Calculated properties

Within HLE16, tetragonal AuPO4 (space group I-4, #82) (remark: doubtful) is found to have a hole mass (harmonic mean over directions) of 3.416 m_e.

monoclinic Er2Si2O7 (space group C2/m, #12) was studied in r2SCAN meta-GGA, where its volume equals 13 Å³/atom. As measured, Er2Si2O7 (P21/c) has a volume of 12.69 Å³/atom (diffraction).

rhombohedral K3La3PuO8 (space group R-3m, #166) was studied in r2SCAN shifted to the HSE06 gap, where its refractive index at long wavelengths equals 1.79, its electronic permittivity equals 3.19, its refractive index at 589 nm equals 1.82, its birefringence at long wavelengths equals 0.133, its birefringence at 589 nm equals 0.146 and its Abbe number equals 38.

rhombohedral Li3WF7 (space group R3m, #160) was studied in r2SCAN+U, where its formation energy equals -2.9 eV/atom.

Within r2SCAN meta-GGA, chondrodite (Mg5Si2O8F2) is found to have a percent change of axes for 1 percent of volume (a) of 0.37, a percent change of axes for 1 percent of volume (b) of 0.25 and a percent change of axes for 1 percent of volume (c) of 0.39.

Sn-119 Moessbauer spectrometry of tetragonal YIrSn3 (space group I4mm, #107) was studied in r2SCAN meta-GGA, where its mean isomer shift against CaSnO3 or SnO2 equals 1.95 mm/s.

Within r2SCAN+rVV10, orthorhombic AsSe (space group Pmma, #51) is found to have a width of hyperbolic range of 1.69 eV and a mean interband ε2 from 800 to 2500 nm of 0.36.

rhombohedral NdH2I (space group R-3m, #166) was studied in HSE06 hybrid DFT (remark: 4f levels left out), where its calculated band gap equals 2.4 eV.

Within HSE06+D3(BJ), TiSnS2Se2 (space group P-3m1) is found to have a bulk modulus of 45 GPa.

Within r2SCAN meta-GGA, orthorhombic La2Ni5Si4 (space group Fmmm, #69) is found to have a unscreened plasma energy of free electrons of 3.81 eV, a least unscreened plasma energy over polarisations of 3.58 eV, a lowest plasmon of 15.55 eV, a sunlight absorbed by an opaque piece of 48 %, a daylight through a 10 nm film of 34 % and a width of hyperbolic range of 0.00 eV.

Within HSE06 hybrid DFT, monoclinic Y4Al4O11 (space group Pm, #6) is found to have a calculated widest gap near the Fermi level of 2.975 eV and a calculated gap between filled and empty levels of 2.857 eV.

Mg2CoCr3S8 (space group R-3m) was studied in r2SCAN shifted to the HSE06 gap, where its calculated onset above band gap equals 0.41 eV, its onset of direct absorption at 10 per μm equals 2.94 eV, its direct absorption at 589 nm equals 0.00 per μm and its efficiency of an ideal solar cell 0.5 μm thick by direct absorption equals 11.7 %.

MnCo2Ni9 (space group P4/mmm) was studied in r2SCAN meta-GGA, where its site moments (Mn) equals 3.57 μB and its site moments (Co) equals 2.11 μB.

Within r2SCAN meta-GGA, cubic Ac2GaAlO6 (space group Fm-3m, #225) is found to have an energy above hull of 0.0 meV/atom, a cohesive energy of 6.33 eV/atom, a density of 9.04 g/cm³ and a formation energy with spin-orbit coupling of -3.277 eV/atom.

tetragonal La2Pd4Al3Sn (space group P-4m2, #115) was studied in r2SCAN meta-GGA, where its elastic constant (C11) equals 160 GPa, its elastic constant (C12) equals 53.2 GPa, its elastic constant (C13) equals 94.9 GPa, its elastic constant (C33) equals 132 GPa, its elastic constant (C44) equals 20.8 GPa and its elastic constant (C66) equals 16.0 GPa.

Within r2SCAN meta-GGA, monoclinic InTa3O9 (space group P21/m, #11) is found to have a bulk modulus of 127 GPa.

Within PBEsol+DMFT, tetragonal Mn2FeIr2CoAlGa (space group P-4m2, #115) (2/2 superlattice) is found to have a largest lasting moment of a d shell in the paramagnet of 3.450 μB and a largest instantaneous moment of a d shell of 3.640 μB.

tetragonal BaRh2Ge2(101) surface (space group I4/mmm, #139) (Ge termination above Rh) was studied in r2SCAN meta-GGA, where its work function equals 4.1 eV.

orthorhombic Na4SiSe4 (space group Pnma, #62) was studied in r2SCAN+SOC, where its valence spin splitting equals 0.00 meV, its valence spin splitting coefficient α equals 0.00 eV Å, its conduction spin splitting equals 0.00 meV and its conduction spin splitting coefficient α equals 0.00 eV Å.

tetragonal Rb2NiBr5 (space group I4mm, #107) was studied in DFT (PBEsol), where its elastic constant C44 equals 6.65 GPa, its largest spin moment on one atom equals 0.649 μB, its Poisson's ratio (Hill average) equals 0.316, its longitudinal speed of sound in a polycrystal equals 2.273 km/s, its transverse speed of sound in a polycrystal equals 1.179 km/s and its elastic Debye temperature equals 123.0 K.

Within r2SCAN+rVV10, 1T-VS2 is found to have a density of 3.62 g/cm³, a cohesive energy of 4.73 eV/atom and a states at Fermi level of 0.152 per eV per atom.

N_O in orthorhombic Ba2SrO3 (space group Immm, #71) (2d (0.5, 0, 0.5), growth limit minimizing the defect's ΔHf) was studied in r2SCAN with HSE06 band edges, where its formation energy with Fermi level in mid gap equals 1.19 eV.

triclinic C10H13ClN3O3P (space group P-1, #2) was studied in r2SCAN+rVV10, where its field gradient Vzz (P) equals -4.83 ×10²¹ V/m², its field gradient's asymmetry (P) equals 0.75, its field gradient Vzz (Cl) equals 33.8 ×10²¹ V/m², its field gradient's asymmetry (Cl) equals 0.18, its quadrupole coupling size (Cl) equals 66.8 MHz and its highest NQR line (Cl) equals 33.6 MHz.

Within r2SCAN meta-GGA, tetragonal Mg2MoO5 (space group I4/mmm, #139) is found to have a calculated band gap of 2.4 eV.